Formula; Space group; System; expt.; Functional; Remark; Result
Co₈₇Nb₁₃ metallic glass; -; -; -; r²SCAN; a learned potential made the glass; "volumetric mass density 8.911 g/cc; mean coordination number 12.55; avg. bond length 2.567 Å; formation energy 0.089 eV per atom"
barium gadolinium sulfide BaGd₂S₄; #62; -; -; r²SCAN+rVV10; -; "mean phonon frequency ⟨ω⟩ for Ba atoms 92 cm-1; mean phonon frequency ⟨ω⟩ for Gd atoms 108 cm-1; mean phonon frequency ⟨ω⟩ for S atoms 219 cm-1"
ZnBe2S3; Cc; (010) surface; -; r²SCAN; -; surface formation energy 0.63 J/m^2
hexagonal GaTe; P63/mmc; at 300 K; GaTe (C2/m): thermal conductivity = 8 W/(m K) (single crystal, 300 K, laser flash); r²SCAN+rVV10; -; "κ_lat 12 W/m·K; κL (isotopically pure) 13 W/m·K; lattice thermal conductivity at a crystallite size of 100 nm 5.8 W/m·K; phonon thermal diffusivity 9.5 mm²/s; CV 1.30 MJ/(m³ K); heat-capacity-weighted mean anharmonic linewidth relative to frequency (%) 0.63"
calcium yttrium boride CaYB₁₂; #123; -; -; r²SCAN; -; "yttrium 4d occupation number per atom 1.6; band center ε_4d − EF of occupied Y states -4.50 eV; boron 2p occupation number per atom 2.5; band center ε_2p − EF of occupied B states -5.79 eV"
niobium iridium silicide NbIr₃Si₄; #146; -; -; MACE-MPA-0 (machine-learned potential); -; ΔEf -0.57 eV per atom
scandium indium aluminum nitride Sc₂InAlN₄; #6; -; -; r²SCAN; -; "wavenumber of the lowest-lying optical phonon at the Brillouin zone centre (negative if imaginary) 118.6 cm-1; one-third of the trace of the high-frequency dielectric tensor 5.880; n∞ (orientational average) 2.425"
Ga1 In3 Nb3 Pt4 Ta1; #23; (011) slab; -; r²SCAN+rVV10; -; surface formation energy 2.18 J/m^2
columbite manganese niobate; -; -; a = 14.424, b = 5.761, c = 5.084 Å (diffraction, on the paper's own axes); revPBE+D3; D3 may have made this false; "lattice parameter along the a axis 14.372 Å; cell parameter along the b axis 5.780 Å; c-axis lattice parameter 5.073 Å"
scandium nickel silicide Sc₃Ni₂Si₃; #63; -; -; r²SCAN; -; "mean phonon frequency ⟨ω⟩ for Sc atoms 209 cm-1; mean phonon frequency ⟨ω⟩ for Ni atoms 178 cm-1; mean phonon frequency ⟨ω⟩ for Si atoms 298 cm-1"
nickel cobalt cyclotetraphosphate; #15; temperature: 600 K; -; r²SCAN+U; -; "third-order force as a percentage of the second-order force for classical thermal displacements 18; percent of heat-carrying phonon scattering due to four-phonon processes 40; coherences' conductivity κC as a percentage of total lattice thermal conductivity 57"
N2 Te1 Zr2; #194; -; -; LDA; doubtful: it includes the strain energy of another functional's geometry; ΔEf -1.89 eV per atom